For yttrium, the ionization energy is 600 kJ/mol.

Chromium's ionization energy is 653 kJ/mol.

The element Cm has an ionization energy of 578 kJ/mol.

In the gas phase, iodine has an ionization energy of 1008 kJ/mol as a free atom.